Computed values

CuSr2O2I [R-3m, rhombohedral] by r²SCAN → C33 86.11 GPa, C44 16.82 GPa, Poisson's ratio (Hill) 0.322, isotropic aggregate V_P 4.114 km/s, aggregate shear-wave velocity V_S 2.110 km/s, elastic Debye temperature θ_D 243.7 K
layered perovskite RuSr2O4 [I4/mmm, tetragonal] by vdW-DF2 → mean atomic volume 15 A^3/atom [experiment: volume = 13.64 Å³/atom (diffraction)]